## CoPuO4(OH)2 (space group P-1)
HSE06 results
calculated least direct gap: 2.78 eV

## BiNiTe (space group P2_13)
r²SCAN results
volume: 22.6 Å³ per atom

## YMg11Al (space group C2/m)
r²SCAN results
states at the Fermi level: 0.35 per eV per atom

## CdZn2S3 (space group Cc), Zn vacancy, Wyckoff site 4a, x = 0.0, y = 0.25, z = 0.5
r2SCAN with HSE06 band edges results
unpaired electrons (charge +2): 0.00
unpaired electrons (charge 0): 0.00
unpaired electrons (charge -1): 1
unpaired electrons (charge -2): 0.00

## AlB2-type WB2 (space group P6/mmm)
SevenNet-l3i5 (machine-learned potential) results
volume: 8.9 Å³ per atom
experimental value: volume 8.03 Å³/atom (diffraction)

## CaMgZn2Ga2 (space group P-3m1)
r²SCAN results
electrons per atom (filled shells, Zn 3d): 10
band centre from the Fermi level (filled shells, Zn 3d): -7.68 eV
electrons per atom (filled shells, Ga 4s): 1.6
band centre from the Fermi level (filled shells, Ga 4s): -6.54 eV
electrons per atom (filled shells, Ga 4p): 3.5
band centre from the Fermi level (filled shells, Ga 4p): -2.49 eV

## L12 TaCo3 (space group Pm-3m)
r²SCAN results
density: 12.56 g/cm³
cohesive energy: 5.57 eV/atom
states at Fermi level: 0.67 per eV per atom
experimental value: density 12.25 g/cm³ (α, Cu3Au type, X-ray density, metastable phase, X-ray diffraction)

## Cs2PaUS6 (space group Fm-3m)
r2SCAN+rVV10 results
mean Bader basin volume (Cs): 34.8 Å³
mean Bader basin volume (Pa): 18.7 Å³
mean Bader basin volume (U): 18.4 Å³
mean Bader basin volume (S): 30.3 Å³

## SrMgZnAl2 (space group I-4m2), in the unit cell of SrMgZnGa2
HSE06 results
density of states within about 0.2 eV of the Fermi level: 0.360 states/eV per atom

## B2SO6 (space group Ibam)
r²SCAN results
rms displacement at 298 K (O, a): 0.073 Å
rms displacement at 298 K (O, b): 0.096 Å
rms displacement at 298 K (O, c): 0.089 Å

## Fe7(P6TeO24)(PO4)6 (space group P1)
r2SCAN+U results
energy above hull: 141 meV/atom
density: 3.24 g/cm³
formation energy with spin-orbit coupling: -1.892 eV/atom

## LaYNi10 (space group Pmmm)
r²SCAN results
remark: metallic, and in good metals electrons carry most of the heat
bulk over shear modulus: 2.24
longitudinal sound speed: 5.47 km/s
transverse sound speed: 2.89 km/s
mean sound speed: 3.23 km/s
Debye temperature: 403 K
minimum lattice thermal conductivity: 1.1 W/(m K)

## CsLuS2 (space group R-3m)
r2SCAN+rVV10 results
isochoric specific heat at 298 K: 0.253 J/(g K)

## LaFeSi (space group P4/nmm), treated as non-magnetic
r²SCAN results
formation energy: -0.43 eV per atom

## NaCuS (space group Cmcm)
HSE06 results
volume: 18.0 Å³ per atom

## Lu2SnS4 (space group Fd-3m)
HSE06 results
calculated band gap: 2.02 eV

## ZrNbAl (space group I4/mmm)
r²SCAN results
quadrupole coupling size (Nb): 76.3 MHz
highest NQR line (Nb): 11.6 MHz
field gradient Vzz (Al): -1.41 ×10²¹ V/m²
field gradient's asymmetry (Al): 0.00
quadrupole coupling size (Al): 4.98 MHz
highest NQR line (Al): 1.49 MHz

## K3Ge(OH)S3·H2O (space group P-1), Co replacing Ge
r2SCAN with HSE06 band edges results
zero phonon line (electron capture at charge 0): 2.46 eV
relaxation energy (electron capture at charge 0): 0.57 eV
mean phonon energy (electron capture at charge 0): 90 meV
classical barrier to nonradiative capture (electron capture at charge 0): 1.58 eV
emission peak if radiative (electron capture at charge 0): 1.89 eV

## RhAsS4 (space group C2/m), conduction-band electrons
r2SCAN+SOC results
remark: The undoped crystal's own electrons and holes change the coefficient by 10 μV/K or more up to 10¹⁹ per cm³ at 900 K, and the second set's often at heavier doping and lower temperature too. Those values hang on the gap, and on giving electrons and holes the same relaxation time. r2SCAN usually makes a gap too narrow. HSE06 gives these bands a gap of 1.41 eV
Seebeck coefficient at 600 K (doping 1e+18 per cm³): -607 μV/K
Seebeck coefficient at 600 K (doping 1e+19 per cm³): -413 μV/K
Seebeck coefficient at 600 K (doping 1e+20 per cm³): -240 μV/K
Seebeck coefficient at 600 K (doping 1e+21 per cm³): -138 μV/K

## La2ScGa2 (space group C2/m)
r²SCAN results
resistivity times mean free path along worst axis: 64.6 ×10⁻¹⁶ Ω m²
spin polarisation of current: 14 %

## trigonal Er2O2Se(01-11)/orthorhombic TlF(100) interface
r2SCAN+rVV10 results
work of separation: 0.36 J/m²
shortest distance across: 2.16 Å
interface dipole: 0.66 eV

## Nb2C (diniobium carbide) (space group P-3m1)
r²SCAN results
compliances at 0 K (S11 + S12): 2.00 1/TPa
compliances at 0 K (S13): -0.56 1/TPa
compliances at 0 K (S33): 2.62 1/TPa

## Y2Mo4Si3C3 (space group C2/c)
r²SCAN results
electrons per atom (filled shells, Y 4d): 2.2
electrons per atom (filled shells, Mo 4d): 5.2
band centre from the Fermi level (filled shells, Mo 4d): -3.39 eV
electrons per atom (filled shells, Si 3p): 2.8
band centre from the Fermi level (filled shells, Si 3p): -4.01 eV
electrons per atom (filled shells, C 2p): 3.1

## Cu2GaSbSe4 (space group I-42m)
r²SCAN results
lowest optical phonon at the zone centre (negative if imaginary): 33.32 cm⁻¹